Compound	Symmetry	Case	experimental value	Theory	Calculated band gap E$_g$ [eV]
elpasolite caesium silver bismuth chloride	-	-2.25% biaxial strain in the (001) plane, other dimensions held	unstrained Cs2AgBiCl6 (cubic double perovskite, Fm-3m): band gap = 2.77 eV (powder, optical absorption)	PBEsol	1.45
Co2 Hf3 Ta2	C2/m	at 4 GPa	-	r2SCAN	0.00
B1 Be3 N3	P6$_3$mc	-	-	DD-RSH-CAM	6.23
As1 In7 N2 P4	R3m	-	-	HSE06	0.00